## Mg2Pb (magnesium plumbide) in Fm-3m, No. 225
B3LYP results
isotropic shear modulus: 29.6 GPa
isotropic Young's modulus: 70.8 GPa
isotropic Poisson's ratio: 0.194
elastic constant C11: 74.7 GPa
elastic constant C12: 20.5 GPa
elastic constant C13: 20.5 GPa
observed: shear modulus 28.3 GPa, Young's modulus 68.2 GPa, Poisson's ratio 0.21, C11 71.7 GPa, C12 22.1 GPa

## CsGdCl4 in P-1, No. 2
r2SCAN+rVV10 results
electron density of states mass: 42 m_e
effective density of conduction states at 300 K: 6.7e+21 per cm³
distance to the next conduction band of its spin: 0.01 eV
hole mass: 5.1 m_e
hole density of states mass: 7.9 m_e
effective density of valence states at 300 K: 5.6e+20 per cm³

## MgBe2H6 in P2_1/c, No. 14
DFT-r2SCAN results
mean energy to give off all its H2: 0.45 eV per molecule
mass that it can give off as H2: 12.50 %

## Mg4TeSe3 in P-43m
DFT-r2SCAN results
shear modulus: 16 GPa
Young's modulus: 44 GPa

## WNbPt2 in Cmmm, No. 65
BEEF-vdW results
density of states within about 0.2 eV of the Fermi level: 0.787 states/eV per atom
mean Fermi velocity: 4.005 10⁵ m/s
shear modulus (Hill average): 125.6 GPa
Young's modulus (Hill average): 323.0 GPa
Poisson's ratio (Hill average): 0.286
longitudinal speed of sound in a polycrystal: 4.933 km/s

## ZrVZn4 in F-43m, No. 216
DFT-r2SCAN results
mean Bader basin volume (Zr): 15.6 Å³
mean Bader basin volume (V): 14.4 Å³
mean Bader basin volume (Zn): 15.4 Å³

## C16H6O10Ti2 in I4_122, No. 98, absolute temperature 300 K
r2SCAN+rVV10 results
frequency below which heat is carried (50%): 60 cm-1

## TaW3Ni2 in Fmm2, No. 42
BEEF-vdW results
volume: 15 Å³ per atom

## Yb3Si5(10-10) deposited on La2O2S(0001)
r2SCAN+rVV10 results
shortest distance across: 1.82 Å
interface dipole: 1.43 eV

## La3Pt3Bi4 in I-43d
r2SCAN+rVV10 results
states at Fermi level with spin-orbit coupling: 0.75 per eV per atom

## BiSb3S6 in Cm, No. 8, at a pressure of 1 GPa
rVV10 results
lowest optical phonon at the zone centre (negative if imaginary): 48.77 cm⁻¹

## L10 iron platinum in P4/mmm, No. 123, at a pressure of 4 GPa
PBEsol+SOC results
magnetic moment: 1.6 μB per atom
observed: FePt (P4/mmm) at ambient pressure: net moment 1.7 μB/atom

## CuInGeS4 in I-4, No. 82
DFT-r2SCAN results
elastic constant (C16): -1.5 GPa

## K3(CO3)F in R-3c, No. 167
DFT-r2SCAN results
bulk over shear modulus: 2.20
longitudinal sound speed: 4.67 km/s
transverse sound speed: 2.49 km/s
mean sound speed: 2.78 km/s
Debye temperature: 328 K
minimum lattice thermal conductivity: 0.85 W/(m K)

## Ca2PtNi3 in R-3m, No. 166
DFT-PBEsol results
phonon-limited resistivity at 300 K: 22 μΩ cm

## PrOBr (praseodymium oxybromide) in P4/nmm, No. 129, conduction electrons
r2SCAN with spin–orbit coupling results
highest power factor over relaxation time (300 K): 31 ×10¹⁰ W/(m K² s)
highest power factor over relaxation time (600 K): 76 ×10¹⁰ W/(m K² s)
highest power factor over relaxation time (900 K): 100 ×10¹⁰ W/(m K² s)

## MnAl4 in Cm, No. 8, (021) slab, outermost layer 2 Al, subsurface MnAl2 and, on the other side, outermost layer Al, subsurface Al and Al
DFT-r2SCAN results
mean surface energy: 1.26 J/m²
mean tensile surface stress averaged over directions: 1.2 N/m

## Hf6Si2P in P-62m
DFT-r2SCAN results
density of states within about 0.2 eV of the Fermi level: 0.252 states/eV per atom

## La5Bi4S in Immm, No. 71
r2SCAN+rVV10 results
elastic constant (C11): 99.9 GPa
elastic constant (C12): 15.5 GPa
elastic constant (C13): 57.6 GPa
elastic constant (C22): 139 GPa
elastic constant (C23): 15.2 GPa
elastic constant (C33): 101 GPa

## Be2SnSiAs4 in I-4, No. 82, v_Sn, under the most favorable growth conditions for the defect
r2SCAN with HSE06 band edges results
remark: further charges may be stable
formation energy with Fermi level in mid gap: 2.49 eV

## EuGa2Si2O8 in P-3, No. 147
DFT-r2SCAN results
volume: 14 Å³ per atom

## YSeCl in Pmmn
DFT-r2SCAN results
magnetic moment: 0.0 μB per atom

## Rb4Ag2SbAs in Amm2, No. 38
r2SCAN+rVV10 results
hole mass (along c): 2.2 m_e
hole mass (along a): 3.5 m_e
hole mass (along b): 8.7 m_e

## Li2Cu2HfS4 in C2/m, No. 12
DFT-r2SCAN results
energy above hull: 33 meV/atom
cohesive energy: 4.44 eV/atom
density: 4.88 g/cm³
formation energy with spin-orbit coupling: -1.199 eV/atom